Calculated properties

With MACE-MPA-0 (machine-learned potential), we obtain for rhombohedral FePbIn2Cl6 [R-3] (-1.6% uniaxial strain along [11-20]) a volume of 29.3 Å³ per atom. Calculations on orthorhombic Al4CuCo5WTi [Pmmm] with GGA-PBEsol yield a volume of 12.1 Å³ per atom. Experiment gives unstrained AlPO4 (P3221) a volume of 12.88 Å³/atom (298 K, diffraction). Calculations on monoclinic AlPO4 [P21] (-1.2% biaxial strain in the (001) plane) with r2SCAN+D3(BJ)-ATM yield a volume of 14.5 Å³ per atom. With r²SCAN, we obtain for orthorhombic Al5Ag [Pmmm] a volume of 16.2 Å³ per atom. Calculations on orthorhombic SnSi4C [Imm2] with GGA-PBEsol yield a volume of 18.3 Å³ per atom. With r²SCAN, we obtain for hexagonal In6Ni5La7Ge3 [P-6] a volume of 23.2 Å³ per atom. Calculations on Fe3Co2Rh [P4/mmm] with r²SCAN yield a volume of 12.1 Å³ per atom. With HSE, we obtain for Ga6AlAsSb6 [Imm2] (+1% uniaxial strain along [100]) a volume of 28.2 Å³ per atom.